First-principles data

Task: estimate the RS-DDH result for RbSnScF6 (space group P1).
Answer: computed bandgap energy 7.72 eV

Q: What does r²SCAN give for C14 Laves phase ThMn2?
A: The computed bandgap energy is 0.00 eV.

Q: What does HSE06 give for Cs6RbKHg4P4 (space group Cm)?
A: The computed bandgap energy is 1.18 eV.

Q: What does HSE06 give for TlIn2PaBr8 (space group P2/m)?
A: The computed bandgap energy is 1.48 eV.

Task: estimate the MS-B86bl result for CaNi2As2 (space group I4/mmm) (on the lattice of CaRu2As2).
Answer: computed bandgap energy 0.00 eV
Measurements on unstrained CaNi2As2 (I4/mmm) find a band gap of 0 eV (a metal, no gap).

Task: estimate the HSE06 result for β-TaNO (ε_biax = +1% in the (001) plane).
Answer: computed bandgap energy 3.07 eV
In the lab, unstrained TaNO (P21/c) shows a band gap of 2.29 eV.

Task: estimate the r²SCAN result for MgCr2O7 (space group P2_1).
Answer: computed bandgap energy 2.51 eV

Task: estimate the HSE06 result for Ca2Sb2O7 (space group C2/m).
Answer: computed bandgap energy 4.29 eV
Measurements on Ca2Sb2O7 (Imma) find a band gap of 3.6 eV (powder).